r2SCAN predicts that Y12Fe6Ga (space group Im-3) has a distance to the convex hull of 101 meV per atom, an E_coh per atom of 4.22 eV/atom, an electronic density of states at the Fermi level N(EF) of 0.83 per eV per atom, a γ_bare of 37.2 mJ/(mol K²) and a density of 5.22 g/cm^3.
r2SCAN predicts that Cu3NbSe3S (space group R3m) has a heat capacity at 50 K and constant volume of 60.8 J/(mol K), a heat capacity at 100 K and constant volume of 124.8 J/(mol K), a heat capacity at 200 K and constant volume of 172.0 J/(mol K), a heat capacity at 298 K and constant volume of 185.6 J/(mol K), a heat capacity at 600 K and constant volume of 196.0 J/(mol K) and a heat capacity at 1000 K and constant volume of 198.4 J/(mol K).
r2SCAN gives ordered Zr0.5Ti2.5N2 (space group C2/m) a distance to the convex hull of 85 meV per atom, an E_coh per atom of 6.41 eV/atom, an electronic density of states at the Fermi level N(EF) of 0.50 per eV per atom, a γ_bare of 5.90 mJ/(mol K²) and a density of 5.39 g/cm^3.
r2SCAN gives Zr4PtCu (space group I422) a distance to the convex hull of 0.0 meV per atom, an E_coh per atom of 5.87 eV/atom, an electronic density of states at the Fermi level N(EF) of 0.92 per eV per atom, a γ_bare of 12.96 mJ/(mol K²), a density of 8.79 g/cm^3 and a SOC-corrected formation energy of -0.480 eV/atom.
PBEsol+DMFT predicts that Sc2TiGeN (space group P4/mmm) has an electronic specific heat coefficient of 16.655 mJ/(mol K²).
r²SCAN+DMFT at 600 K with a fixed double counting gives Fe4CuAl5 (space group P4/m) (double counting: fixed, bands: r2scan, kelvin: 600) a magnetic-ion contribution to the states at the poorer edge of the DMFT gap (0 if there is no gap or a wide band sets it) of 0.00 % and an electronic heat capacity coefficient by DMFT of 76 mJ/(mol K²).
r²SCAN+rVV10 predicts that FrK4H5 (space group C2/m) has a heat capacity at 50 K and constant volume of 78 J/(mol K), a heat capacity at 100 K and constant volume of 113 J/(mol K), a heat capacity at 200 K and constant volume of 157 J/(mol K), a heat capacity at 298 K and constant volume of 190 J/(mol K), a heat capacity at 600 K and constant volume of 230 J/(mol K) and a heat capacity at 1000 K and constant volume of 242 J/(mol K).
r²SCAN+rVV10 gives KLaSiS4 (space group P21) a heat capacity at 50 K and constant volume of 49.0 J/(mol K), a heat capacity at 100 K and constant volume of 95.9 J/(mol K), a heat capacity at 200 K and constant volume of 137.9 J/(mol K), a heat capacity at 298 K and constant volume of 154.7 J/(mol K), a heat capacity at 600 K and constant volume of 168.7 J/(mol K) and a heat capacity at 1000 K and constant volume of 172.2 J/(mol K).
r2SCAN gives Fe3Ga a volume change on formation from the elements of -11.4 %, a ΔHf of -48.8 kJ/mol, a signed distance to the convex hull of competing phases (negative if stable) of -28.8 kJ/mol, a Young's modulus of 162 GPa, a bulk modulus of elasticity of 173 GPa and a shear modulus of elasticity of 60 GPa.
r2SCAN gives NaRu2P2 (space group I4/mmm) a distance to the convex hull of 0.0 meV per atom, an E_coh per atom of 4.79 eV/atom, an electronic density of states at the Fermi level N(EF) of 0.47 per eV per atom, a γ_bare of 5.55 mJ/(mol K²) and a density of 6.16 g/cm^3.
r²SCAN, harmonic, at constant volume predicts that TiV5C6 (space group C2/m) has a r²SCAN-calculated harmonic lattice heat capacity Cv at 298 K of 209 J/(mol K).
a learned potential, harmonic, at constant volume, without any electrons' part, on a structure that the potential relaxed and DFT didn't predicts that BiMgAlS4 (space group P4/nnc) has a constant-volume heat capacity CV at 298 K (MLIP, harmonic approximation) of 154.7 J/(mol K).
r²SCAN+U predicts that LaMn2O5 (space group Pbam) has a heat capacity at 50 K and constant volume of 16.8 J/(mol K), a heat capacity at 100 K and constant volume of 52.0 J/(mol K), a heat capacity at 200 K and constant volume of 116.0 J/(mol K), a heat capacity at 298 K and constant volume of 150.4 J/(mol K), a heat capacity at 600 K and constant volume of 184.8 J/(mol K) and a heat capacity at 1000 K and constant volume of 194.4 J/(mol K).
r²SCAN+rVV10, harmonic, at constant volume predicts that La2SbI2 (space group P-3m1) has a r²SCAN-calculated harmonic lattice heat capacity Cv at 298 K of 122.5 J/(mol K).
r²SCAN+rVV10 predicts that SrIn2Se2S2 (space group Cccm) has a heat capacity at 50 K and constant volume of 64.4 J/(mol K), a heat capacity at 100 K and constant volume of 116.9 J/(mol K), a heat capacity at 200 K and constant volume of 154.0 J/(mol K), a heat capacity at 298 K and constant volume of 164.5 J/(mol K), a heat capacity at 600 K and constant volume of 172.2 J/(mol K) and a heat capacity at 1000 K and constant volume of 173.6 J/(mol K).
r2SCAN predicts that ZrSiO4 (space group I41/amd) has an equilibrium volume at 300 K of 11.02 Å³ per atom, a density at 300 K of 4.60 g/cm^3, a B_static of 223 GPa, a K(T = 0 K) of 218 GPa, a K(T = 300 K) of 217 GPa and an isobaric heat capacity at 300 K of 100.2 J/(mol K). Experiment gives it a volume of 10.94 Å³/atom (diffraction), a density of 4.6 g/cm³ (zircon, pycnometry), a bulk modulus of 227 GPa (zircon, single crystal, 298 K, assumed K' of 6.5; data considered anomalous, high-pressure X-ray diffraction) and a heat capacity of 98.8 J/(mol K) (zircon, 298 K).
r2SCAN gives BiMnO3 (space group Pnma) a distance to the convex hull of 46 meV per atom, an E_coh per atom of 4.47 eV/atom, an electronic density of states at the Fermi level N(EF) of 0.14 per eV per atom, a γ_bare of 1.65 mJ/(mol K²), a density of 8.73 g/cm^3 and a SOC-corrected formation energy of -1.564 eV/atom. Experiment gives BiMnO3 (perovskite) a density of 8.43 g/cm³ (from unit-cell volume).
r²SCAN+rVV10 gives glassy Se (remark: a learned potential made the glass) a vibrational entropy at 300 K of 5.46 k_B per atom and a zero point energy EZP of 23.8 meV per atom.
r2SCAN gives Nb2Ir2GaSb (space group I-42d) a heat capacity at 50 K and constant volume of 35.4 J/(mol K), a heat capacity at 100 K and constant volume of 91.8 J/(mol K), a heat capacity at 200 K and constant volume of 130.8 J/(mol K), a heat capacity at 298 K and constant volume of 140.4 J/(mol K), a heat capacity at 600 K and constant volume of 147.6 J/(mol K) and a heat capacity at 1000 K and constant volume of 148.8 J/(mol K).
r2SCAN predicts that YAuIn (space group P-62m) has a heat capacity at 50 K and constant volume of 36.6 J/(mol K), a heat capacity at 100 K and constant volume of 60.6 J/(mol K), a heat capacity at 200 K and constant volume of 70.8 J/(mol K), a heat capacity at 298 K and constant volume of 72.9 J/(mol K), a heat capacity at 600 K and constant volume of 74.4 J/(mol K) and a heat capacity at 1000 K and constant volume of 74.7 J/(mol K).
r2SCAN predicts that Mg4ZnIn4 (space group I4/mmm) has a distance to the convex hull of 71 meV per atom, an E_coh per atom of 2.05 eV/atom, an electronic density of states at the Fermi level N(EF) of 0.39 per eV per atom, a γ_bare of 8.37 mJ/(mol K²) and a density of 5.19 g/cm^3.
r²SCAN+rVV10 gives TlCu2PdBr8 (space group P2/m) a distance to the convex hull of 84 meV per atom, an E_coh per atom of 2.66 eV/atom, an electronic density of states at the Fermi level N(EF) of 0.19 per eV per atom, a γ_bare of 5.5 mJ/(mol K²), a density of 5.57 g/cm^3 and a SOC-corrected formation energy of -0.412 eV/atom.
PBEsol+DMFT gives PtNi7 (space group P-6m2) (+2.4% biaxial strain in the (0001) plane) an electronic specific heat coefficient of 154.24 mJ/(mol K²).
r2SCAN gives Sm2O2S (space group P-3m1) a heat capacity at 50 K and constant volume of 20.5 J/(mol K), a heat capacity at 100 K and constant volume of 53.0 J/(mol K), a heat capacity at 200 K and constant volume of 91.0 J/(mol K), a heat capacity at 298 K and constant volume of 106.5 J/(mol K), a heat capacity at 600 K and constant volume of 119.5 J/(mol K) and a heat capacity at 1000 K and constant volume of 123.0 J/(mol K).